Calculated properties

Li4 O6 Si1 Sn1 (space group C2, monoclinic); r2SCAN; O 2p electron count per atom (filled states) 5.2; VBM-referenced center of mass of the occupied O 2p partial DOS -2.17 eV
sapphire (alumina); r2SCAN; phonon frequency ω of the mode with the highest Raman intensity 418 cm^-1; average electronic dielectric constant 3.06; vs measured: electronic permittivity 3.071 (sapphire, single crystal, extrapolated from visible refractive index, refractive index dispersion)
ZrO2, Ta migration by the interstitial mechanism, monoclinic, charge +2, unpaired electrons: 1; r2SCAN (remark: this method missed its lab check); migration barrier along [1 0 1] 2.61 eV
intermetallic La3Sn4 (space group Cmcm, orthorhombic); r2SCAN; elastic constant C44 29.1 GPa; elastic constant C55 45.5 GPa; elastic constant C66 35.6 GPa
intermetallic ScAu2 (space group I4/mmm, tetragonal); the RPA on the volume (on r2SCAN's orbitals); equilibrium volume V_0 within the random phase approximation (RPA) 18.06 Å3/atom
magnesium aluminum selenide Mg3Al2Se6 (space group R3, rhombohedral); r2SCAN+rVV10; E_hull 49 meV/atom; cohesive energy 3.87 eV per atom; crystallographic density D_x 3.48 g/cm³
molybdenum nickel phosphide Mo2Ni3P (space group P63/mmc, hexagonal); r2SCAN; bulk modulus B_0 272 GPa
zirconium yttrium oxynitride glass (Y/(Zr+Y) = 0.46, N/(N+O) = 0.05); r2SCAN+rVV10 (remark: a learned potential made the glass; this method failed its lab check; its conductivities tend to be low); AF thermal conductivity at 600 K 1.08 W/(m K)
UCo2 (space group Fd-3m); r2SCAN; spectral reflectance R(λ) at 450 nm 62 %; spectral reflectance R(λ) at 550 nm 61 %; spectral reflectance R(λ) at 633 nm 65 %; spectral reflectance R(λ) at 650 nm 66 %
intermetallic Sc8Ag2Zn (space group C2/m, monoclinic); r2SCAN; bulk modulus B_0 70 GPa
intermetallic TbCu4In (space group F-43m, cubic); HSE06; undoped electrical conductivity over relaxation time at 300 K 13 ×10¹⁸ per Ω m s; undoped electrical conductivity over relaxation time at 600 K 19 ×10¹⁸ per Ω m s; undoped electrical conductivity over relaxation time at 900 K 28 ×10¹⁸ per Ω m s
Nd4S3Br6 (space group C2/c); HSE06 (remark: 4f levels left out); calculated VBM–CBM gap 3.7 eV
C14H14N4O4 (space group P-1, triclinic), at 1 GPa; r2SCAN+D3(BJ); volume per atom 9 Å3/atom; vs measured: C14H14N4O4 (P-1) at ambient pressure: volume 9.93 Å³/atom (298 K, diffraction)
iridium nickel silicide IrNiSi4 (space group R-3m, rhombohedral), -0.8% uniaxial strain along [0001]; r2SCAN; volume per atom 14 Å3/atom
Cd4 Mn6 S3 Se6 Te1 (space group Pm, monoclinic), on the lattice of Cd4Zn6TeS3Se6; PBEsol; mean nearest-neighbour (NN) spacing 2.444 Å; Mn-site bond length averaged over the 4 nearest neighbours 2.474 Å
Pt2 S1 Se1 (space group P4/mmm, tetragonal); r2SCAN; crystallographic density D_x 12.24 g/cm³; mean nearest-neighbour (NN) spacing 2.570 Å; mean interatomic distance between sulfur and its 6 nearest neighbouring atoms 2.571 Å; mean interatomic distance between selenium and its 6 nearest neighbouring atoms 2.571 Å